DFT results

- BiSb3O6 (space group No. 2): r²SCAN+rVV10 (remark: without LO-TO splitting) highest Γ-point phonon frequency 681 cm-1
- MnOsAs (space group No. 189): DFT-PBE largest atomic magnetic moment 3.43 μB, volume magnetization μ0M 0.00 T, spin polarization ratio at the Fermi energy (absolute value) 0.0 %, FM stabilisation energy against the most favourable competing order -20 meV per magnetic atom
- Nb2VGa (space group P42/mmc): DFT-PBE density 7.80 g cm⁻³, cohesive energy (E_coh) 5.63 eV atom⁻¹, D(EF) 1.36 per eV per atom
- Re2Be (space group P63/mmc): DFT-r2SCAN atomic volume 13.0 A^3/atom
- YSc2N3 (space group P-3m1): rSCAN electron effective mass m* 0.22 m_e
- GaS (space group P-6m2), sheet, 2 layers: DFT (LDA) cleavage energy 0.17 J/m²
- elemental phosphorus (space group No. 220): DFT-PBE atomic volume 16.9 A^3/atom; vs lab value: P (Cmce): volume = 19.03 Å³/atom (293 K, diffraction)
- Li2EuNb2O7 (space group No. 139): r²SCAN+U, with Eu²⁺ and U = 5 eV position of the lowest unoccupied 4f level (r2SCAN+U) 12.6 eV, energy position of the topmost occupied 4f state from r²SCAN+U 1.8 eV